Computed values

* silver cadmium gallium selenide AgCd₂GaSe₄ (space group I-42m, #121), Cd-on-Ag antisite defect, under the most favorable growth conditions for the defect: r2SCAN+rVV10 with HSE06 band edges (remark: further charges may be stable) formation energy with Fermi level in mid gap 0.05 eV
* ordered Ti₂In₀.₅Ga₀.₅N (space group P-6m2, #187): DFT-r2SCAN electrons per atom (filled shells, Ti 3d) 2.7, band centre from the Fermi level (filled shells, Ti 3d) -2.57 eV, electrons per atom (filled shells, In 5s) 1.1, band centre from the Fermi level (filled shells, In 5s) -6.05 eV, electrons per atom (filled shells, In 5p) 2.3, band centre from the Fermi level (filled shells, In 5p) -3.42 eV
* InMnF3 (space group C2/m), (100) surface, 10.8 Å film: DFT-r2SCAN (remark: not the ground state) surface energy 0.24 J/m²
* barium strontium iodide Ba₂SrI₆ (space group P-62m, #189), at a temperature of 300 K: r2SCAN+rVV10 median free path (heat carriers) 6.1 nm, median speed (heat carriers) 1.4 km/s, median lifetime (heat carriers) 3.5 ps
* scandium zinc gallium silicide ScZnGaSi (space group Pmmm, #47): DFT-PBEsol lowest optical phonon at the zone centre (negative if imaginary) 125.8 cm⁻¹, electron-phonon coupling constant λ 0.509, electrons' mean free path at 300 K 7.882 nm
* KLaS2 (space group R-3m): PBEsol+D3 volume 28.0 Å³ per atom [measured: volume = 28.79 Å³/atom (300 K, diffraction)]
* zirconium iron germanide Zr₃Fe₈Ge (space group R3m, #160): DFT-r2SCAN magnetisation 1.08 T, spin polarisation at Fermi level -21 %
* intermetallic La₄Co (space group I4₁/amd, #141): DFT-r2SCAN states at the Fermi level 1.18 per eV per atom
* MnFeTe2 (space group Pmma): DFT-HSE06 calculated least direct gap 1.15 eV
* vanadium gold gallium carbide V₄AuGaC₂ (space group P-6m2, #187): DFT-r2SCAN interband ε2 (3 eV) 15, interband ε2 (5 eV) 11
* AuBi2 (space group Fm-3m): r2SCAN+rVV10 states at the Fermi level per eV per atom of its element (Au 5d) 0.083, states at the Fermi level per eV per atom of its element (Bi 6s) 0.024, states at the Fermi level per eV per atom of its element (Bi 6p) 0.31
* WMo3 (space group Cm): DFT-r2SCAN electrons per atom (filled shells, W 5d) 4.8, band centre from the Fermi level (filled shells, W 5d) -3.09 eV, electrons per atom (filled shells, Mo 4d) 5.2, band centre from the Fermi level (filled shells, Mo 4d) -3.02 eV
* calcium hydroxide chloride (Ca(OH)Cl) (space group P6₃mc, #186), N on the O site: r2SCAN with HSE06 band edges zero phonon line (hole capture at charge -1) 3.54 eV, relaxation energy (hole capture at charge -1) 1.00 eV, mean phonon energy (hole capture at charge -1) 49 meV, lower bound on the Huang Rhys factor (hole capture at charge -1) 20.5, classical barrier to nonradiative capture (hole capture at charge -1) 1.61 eV, emission peak if radiative (hole capture at charge -1) 2.54 eV
* intermetallic Sc₂AuIn₈ (space group P4/mmm, #123): DFT-HSE06 calculated band gap 0.00 eV
* thallium calcium plutonium chloride TlCa₂PuCl₈ (space group P2/m, #10): r2SCAN+U sizes of spin moments (with spin-orbit coupling, Pu) 4.56 μB, net spin moment (with spin-orbit coupling) 4.86 μB per formula unit
* NbSeBr (space group R3m, #160): DFT-r2SCAN net magnetic moment 0.17 μB per atom